DFT results

crystal, symmetry, system, theory, remark, result, experiment
Y-Co-Pd compound Y12Co6Pd, Im-3, -, r2SCAN meta-GGA, -, on-site magnetic moment m_Y -0.12 μ_B; on-site magnetic moment m_Co 0.86 μ_B; on-site magnetic moment m_Pd -0.03 μ_B, -
zirconium tin oxide (Zr2SnO2), I4/mmm, -, "r²SCAN, with independent particles", -, thin-film extinction coefficient (k) at λ = 365 nm 2.33; refractive index n of the film at 365 nm 2.65, -
hafnium titanium oxide (HfTiO4), I-4m2, -, r2SCAN meta-GGA, -, V_zz(Hf) 11.4 ×10²¹ V/m²; EFG asymmetry (Hf) 0.00; magnitude of e²qQ/h at the Hf site 925 MHz; highest Hf NQR frequency 198 MHz; V_zz(Ti) -0.75 ×10²¹ V/m²; EFG asymmetry (Ti) 0.00, -
Ta-Nb-Ga compound TaNb2Ga2, P4/mbm, -, r2SCAN meta-GGA, -, magnitude of e²qQ/h at the Nb site 16.5 MHz; highest Nb NQR frequency 2.69 MHz; V_zz(Ga) -2.75 ×10²¹ V/m²; EFG asymmetry (Ga) 0.23; magnitude of e²qQ/h at the Ga site 11.4 MHz; highest Ga NQR frequency 5.73 MHz, -
palladium platinum arsenide (Pd3PtAs2), Cmc21, -, r2SCAN meta-GGA, -, average atomic basin volume of palladium from Bader analysis 15.9 Å^3; average atomic basin volume of platinum from Bader analysis 18.2 Å^3; average atomic basin volume of arsenic from Bader analysis 14.9 Å^3, -
S2 Te4 Ti2 W1, P3m1, on the lattice of WMo2S2Te4, r²SCAN+D3(BJ), -, average nearest-neighbour interatomic distance 2.638 Å; average nearest-neighbor distance at the 6-coordinate Ti site 2.728 Å, -
CaAgSi2, Pnma, -, r2SCAN meta-GGA, -, orbital-resolved DOS at E_F for Ca 3d (eV⁻¹ per Ca atom) 0.26; orbital-resolved DOS at E_F for Ag 4d (eV⁻¹ per Ag atom) 0.076; orbital-resolved DOS at E_F for Si 3p (eV⁻¹ per Si atom) 0.31, -
Ti2InN, P63/mmc, -, G0W0 from r²SCAN, -, excited-electron lifetime at 2 eV from one-shot GW 3.8 fs; mean free path for inelastic scattering of 2 eV electrons at the G0W0 level 0.8 nm; mean free path for inelastic scattering of 5 eV electrons at the G0W0 level 0.6 nm; G0W0 quasiparticle lifetime of holes 2 eV below the Fermi level 6.3 fs; inelastic scattering length of holes at 2 eV in the G0W0 approximation 1.9 nm, -
Ag6 Cr1 O8 Si1, I41/amd, at 300 K, r2SCAN meta-GGA, -, κ_L along a 1.0 W/m·K; LTC along the b-axis 1.0 W/m·K; lattice thermal conductivity κ_l in the c direction 1.2 W/m·K, -
Mn-Fe compound MnFe15, Pm-3m, -, r2SCAN meta-GGA, -, mean atomic volume 11.8 A^3/atom, -
Bi1 O1 Rb1 Te1, R3m, -, MACE-MPA-0 (machine-learned potential), -, single-crystal elastic constant C11 -133.0 GPa; single-crystal elastic constant C12 245.3 GPa; single-crystal elastic constant C13 20.62 GPa; single-crystal elastic constant C33 66.87 GPa; single-crystal elastic constant C44 16.78 GPa, -
Ca1 O6 Se1 Si1, P312, -, r2SCAN meta-GGA, -, mean atomic volume 11.0 A^3/atom, -
silver nickel fluoride (Ag7NiF12), R-3, "Ag 3d core level, reference: silver, in space group 225", r2SCAN meta-GGA, -, binding energy relative to the Fermi level 365.81 eV; BE shift -2.49 eV; initial-state contribution to the binding energy shift -2.45 eV; screening correction to the initial-state core-level shift -0.04 eV, -
strontium platinum oxide (Sr2Pt7O18), P-1, -, r2SCAN meta-GGA, -, V_zz(Sr) -3.52 ×10²¹ V/m²; EFG asymmetry (Sr) 0.96; magnitude of e²qQ/h at the Sr site 25.9 MHz; highest Sr NQR frequency 3.98 MHz, -
1T-CoTe2, -, -, r²SCAN+rVV10, -, stiffness coefficient c11 132 GPa; stiffness coefficient c12 52.4 GPa; stiffness coefficient c13 30.6 GPa; stiffness coefficient c33 53.9 GPa; stiffness coefficient c44 16.6 GPa; stiffness coefficient c14 -8.4 GPa, -
molybdenum zirconium tungsten carbide (MoZrW2C4), P2/m, -, r2SCAN meta-GGA, -, mass per unit volume 11.46 g cm⁻³; average nearest-neighbour interatomic distance 2.190 Å; a-axis lattice constant 5.419 Å; cell length b 3.138 Å; unit cell dimension c 5.448 Å; β angle of the conventional unit cell 109.5 deg, -
B1 C1 Rh1 Y1, P4/nmm, -, r2SCAN meta-GGA, -, nearest-neighbour bond length d(B–C) 1.49 Å; nearest-neighbour bond length d(Rh–B) 2.22 Å; nearest-neighbour bond length d(Y–C) 2.41 Å, -
C1 Ge1 Si10, Cm, -, HSE06 hybrid DFT, -, mean atomic volume 18.4 A^3/atom, -
La-Ni-Ga-Sn compound La2Ni4GaSn3, P-4m2, -, r2SCAN meta-GGA, -, Im ε_inter at ħω = 3 eV 9.1; Im ε_inter at ħω = 5 eV 7.8, -
Sb1 Sc1 Se2 Te1, Cm, "sheet, 3 layers", PET-OMat-S+D3(BJ) (machine-learned potential), -, cleavage energy 0.40 J m⁻², -
MgZnBe3Se3S2, Cmc21, -, r²SCAN+rVV10, -, mean atomic volume 18.6 A^3/atom, -
amorphous Si52Al34La14 oxynitride with 10% N, -, -, r²SCAN+rVV10, a learned potential made the glass, ε_∞ 2.79; static dielectric constant 8.44, -
Nb-Mo-In compound Nb2MoIn, P4/mmm, -, r2SCAN meta-GGA, -, niobium 4d occupation number per atom 4.2; occupied Nb 4d band centre relative to E_F -2.37 eV; molybdenum 4d occupation number per atom 5.2; occupied Mo 4d band centre relative to E_F -2.52 eV; indium 5s occupation number per atom 1.0; occupied In 5s band centre relative to E_F -6.66 eV, -
Rh2PdIn4, I4/mmm, -, r2SCAN meta-GGA, -, unscreened Drude plasma energy 5.54 eV; lowest bare plasma energy over all polarisations 4.44 eV; lowest plasmon energy 11.77 eV; total solar absorptance of an opaque surface 40 %; VLT (10 nm film) 38 %; bandwidth of hyperbolic dispersion 0.00 eV, -
Sr-Rh-Sn compound Sr2RhSn8, P4/mmm, -, r2SCAN meta-GGA, -, average Sr Bader charge 1.29 e; average Rh Bader charge -0.85 e; average Sn Bader charge -0.22 e, -
Nb(100)/MgO(100), -, -, r²SCAN+rVV10 with HSE06 band edges, this method failed a lab check: a barrier's change between two metals on one substrate, electron barrier height 2.05 eV; hole barrier height 4.64 eV, -
manganese titanium fluoride (MnTiF6), Fm-3m, "(001) slab, 15.8 Å film", HSE06 hybrid DFT, -, net magnetization 0.62 μ_B/atom, -
FeO, Pm-3m, -, r²SCAN+U, -, highest magnetic moment on any atom 3.38 μ_B; saturation magnetic polarisation J_s 0.00 T; magnitude of the spin polarisation of the Fermi-level density of states 0.00 %; magnetic energy difference ΔE = E_other − E_FM (lowest-energy other order) -144 meV per magnetic atom, "FeO (Fm-3m): ordered moment = 4.03 μB (for Fe, for the composition Fe₀.₉₉O, at 8 K, by neutron diffraction, on a powder)"
Rh-Pt-Zn compound RhPtZn6, Pmm2, -, r2SCAN meta-GGA, -, plasma energy 5.84 eV; Fermi velocity v_F (rms) 7.77 ×10⁵ m/s; λ × ρ_0 11.9 ×10⁻¹⁶ Ω m²; lowest plasma frequency ω_p 4.17 eV; largest principal plasma frequency 7.36 eV; ρ × λ (best axis) 7.69 ×10⁻¹⁶ Ω m², -
potassium bismuth selenide (K3BiSe3), P213, -, an optimally tuned hybrid with spin-orbit coupling, -, computed energy band gap 3.15 eV, -
sodium chloride (NaCl3), Pm-3n, -, r2SCAN meta-GGA, -, Im ε_inter at ħω = 3 eV 0.39; Im ε_inter at ħω = 5 eV 0.01, -
strontium ytterbium tantalum oxide (Sr2YbTaO6), P21/c, at 300 K, r2SCAN meta-GGA, -, κ_L along a 3.5 W/m·K; LTC along the b-axis 3.6 W/m·K; lattice thermal conductivity κ_l in the c direction 3.6 W/m·K, -